{"formula": "La2NiN2", "sg": "I4/mmm", "case": "O substituting for N, 1 in 10", "xc": "PBEsol+DMFT", "largest lasting moment of a d shell in the paramagnet [μB]": 0.013, "largest instantaneous moment of a d shell [μB]": 0.897}
{"formula": "CdMg3Te4", "sg": "P-4m2", "xc": "r2SCAN+rVV10", "calculated band gap [eV]": 2.5, "experiment": "CdMg3Te4 (alloy, F-43m): band gap = 2.8 eV (film)"}
{"formula": "a-(Al2O3)0.76(Ta2O5)0.24", "xc": "r2SCAN+rVV10", "remark": "a learned potential made the glass", "electronic dielectric constant": 3.24, "static dielectric constant": 10.5}
{"formula": "BCaGa2Ni2", "sg": "P4/mmm", "xc": "DFT (r2SCAN)", "electrons per atom (filled shells, Ni 3d)": 8.8, "band centre from the Fermi level (filled shells, Ni 3d) [eV]": -2.54, "electrons per atom (filled shells, Ga 4s)": 1.3, "band centre from the Fermi level (filled shells, Ga 4s) [eV]": -6.89, "electrons per atom (filled shells, Ga 4p)": 2.5, "band centre from the Fermi level (filled shells, Ga 4p) [eV]": -3.18}
{"formula": "FeNb2PdSn2", "sg": "I-42d", "xc": "r2SCAN shifted to the HSE06 gap", "calculated onset above band gap [eV]": 0.79, "onset of direct absorption at 10 per μm [eV]": 1.70, "direct absorption at 589 nm [per μm]": 76, "efficiency of an ideal solar cell 0.5 μm thick by direct absorption [%]": 12.9}
{"formula": "Rb2Sr2NpO6", "sg": "C2/m", "xc": "r2SCAN+U", "mean Bader charge (Rb) [e]": 0.84, "mean Bader charge (Sr) [e]": 1.58, "mean Bader charge (Np) [e]": 2.74, "mean Bader charge (O) [e]": -1.27}
{"formula": "CsTeF6", "sg": "R-3m", "xc": "DFT (r2SCAN)", "mean Bader charge (Cs) [e]": 0.96, "mean Bader charge (Te) [e]": 3.22, "mean Bader charge (F) [e]": -0.70}
{"formula": "AlCaHSn", "sg": "P3m1", "xc": "PBEsol+D3(BJ)", "electron effective mass [electron masses]": 0.21}
{"formula": "I4O12Pu", "sg": "P42/n", "xc": "r2SCAN+rVV10", "energy above hull [meV/atom]": 0.0, "cohesive energy [eV/atom]": 3.48, "density [g/cm³]": 6.24, "formation energy with spin-orbit coupling [eV/atom]": -0.905}
{"formula": "Au7Rb3", "sg": "Cmmm", "xc": "DFT (r2SCAN)", "resistivity times mean free path along worst axis [×10⁻¹⁶ Ω m²]": 65.4}
{"formula": "AgAl2CuO4", "sg": "P-6m2", "case": "m/n superlattice, m = 1, n = 1", "xc": "M11-L", "calculated band gap [eV]": 0.9}
{"formula": "Ca2Ga3Ni2", "sg": "C2/m", "xc": "DFT (r2SCAN)", "elastic constant (C11) [GPa]": 106, "elastic constant (C12) [GPa]": 43.6, "elastic constant (C13) [GPa]": 31.5, "elastic constant (C22) [GPa]": 157, "elastic constant (C23) [GPa]": 66.9, "elastic constant (C33) [GPa]": 153}
{"formula": "IrLa2Pd3Sb4", "sg": "P-4m2", "xc": "DFT (r2SCAN)", "colour CIELAB (L*)": 74, "colour CIELAB (a*)": 0.00, "colour CIELAB (b*)": 4, "colour CIELAB (C*)": 4}
{"formula": "InSb2Se", "sg": "P-1", "xc": "hybrid DFT (HSE06)", "calculated smallest direct gap [eV]": 1.231}
{"formula": "Mn3Pd5", "sg": "Cmmm", "xc": "DFT (r2SCAN)", "calculated band gap [eV]": 0.0}
{"formula": "CoZn3Zr4", "sg": "P4/mmm", "xc": "DFT (r2SCAN)", "nearest neighbours (Zr–Co) [Å]": 2.80, "nearest neighbours (Zr–Zn) [Å]": 2.87}
{"formula": "pyrite-type P2Pt", "xc": "DFT (r2SCAN)", "highest phonon frequency [cm-1]": 526, "mean phonon frequency [cm-1]": 302, "Debye temperature of the mean phonon frequency [K]": 580, "widest phonon gap [cm-1]": 61, "zero point energy [meV/atom]": 56.3, "isochoric specific heat at 298 K [J/(g K)]": 0.240}
{"formula": "ilmenite-type LiAsO3", "sg": "R-3", "xc": "hybrid DFT (HSE06)", "calculated least direct gap [eV]": 6.06, "calculated band gap with spin-orbit coupling [eV]": 5.85}
{"formula": "CoTi", "sg": "Pm-3m", "case": "uniaxial [111] strain of -3.6%, laterally clamped", "xc": "MEAM (force field)", "energy relative to the unstrained cell [meV/atom]": 18.84, "uniaxial stress, positive in tension [GPa]": -14.04}
{"formula": "GdO9Ta3", "sg": "P-1", "xc": "DFT (r2SCAN)", "electron effective mass [electron masses]": 0.68}
{"formula": "Co4Mn", "sg": "I4/m", "xc": "DFT (r2SCAN)", "width of hyperbolic range [eV]": 0.00, "mean interband ε2 from 800 to 2500 nm": 29}
{"formula": "CsCl-type AuZn", "xc": "DFT (r2SCAN)", "electrons per atom (filled shells, Au 5d)": 9.8, "band centre from the Fermi level (filled shells, Au 5d) [eV]": -5.15, "electrons per atom (filled shells, Zn 3d)": 10, "band centre from the Fermi level (filled shells, Zn 3d) [eV]": -7.94}
{"formula": "InIr2Zr", "sg": "Fm-3m", "xc": "DFT-LDA", "volume [Å³ per atom]": 17}
{"formula": "CoNTi3", "sg": "Cmcm", "xc": "DFT (r2SCAN)", "quadrupole coupling size (N) [MHz]": 0.188, "highest NQR line (N) [MHz]": 0.169}
{"formula": "AuBiTe", "sg": "C2/m", "case": "(100) surface", "xc": "the study of adsorption in HSE06 (starting from r2SCAN+rVV10's structures)", "adsorption energy of H by HSE06 [eV]": 0.34, "adsorption energy of Cl by HSE06 [eV]": -0.54, "adsorption energy of H less that of Cl by HSE06 [eV]": 0.89}
{"formula": "LaUCd2Sb2O2", "sg": "P4mm", "xc": "DFT (r2SCAN)", "electrons per atom (filled shells, U 5f)": 3.1, "band centre from the Fermi level (filled shells, U 5f) [eV]": -0.72, "electrons per atom (filled shells, Cd 4d)": 10, "band centre from the Fermi level (filled shells, Cd 4d) [eV]": -10.38, "electrons per atom (filled shells, Sb 5s)": 1.7, "band centre from the Fermi level (filled shells, Sb 5s) [eV]": -10.27}
{"formula": "BeHgS2", "sg": "R3m", "xc": "DFT (r2SCAN)", "lowest optical phonon at the zone centre (negative if imaginary) [cm⁻¹]": 55.68}
{"formula": "antifluorite Na2S", "sg": "Fm-3m", "xc": "DFT (r2SCAN)", "bulk modulus [GPa]": 31, "experiment": "bulk modulus = 49.4 GPa (antifluorite, isothermal, literature value used as model input)"}
{"formula": "Al2As4Ba2Sr", "sg": "C2/m", "xc": "r2SCAN + spin-orbit coupling", "remark": "The undoped crystal's own electrons and holes change the coefficient by 10 μV/K or more up to 10¹⁸ per cm³ at 600 K and up to 10¹⁹ at 900 K, and the second set's often at heavier doping and lower temperature too. Those values, of which some even have their sign reversed, hang on the gap, and on giving electrons and holes the same relaxation time. r2SCAN usually makes a gap too narrow. HSE06 gives these bands a gap of 0.76 eV", "undoped Seebeck coefficient (third, 300 K) [μV/K]": 99, "undoped Seebeck coefficient (third, 600 K) [μV/K]": 67, "undoped Seebeck coefficient (third, 900 K) [μV/K]": 49}
{"formula": "LiSSeY", "sg": "R3m", "xc": "DFT (r2SCAN)", "electron mass (in the ab plane) [m_e]": 0.45, "electron mass (along c) [m_e]": 0.57}
{"formula": "Ca2MoNbO6", "sg": "C2/m", "xc": "r2SCAN+U", "largest spin moment within a sphere [μB]": 1.65}
{"formula": "chalcopyrite MgSnAs2", "sg": "I-42d", "case": "(103) surface", "xc": "r2SCAN+rVV10", "surface energy [J/m²]": 0.8}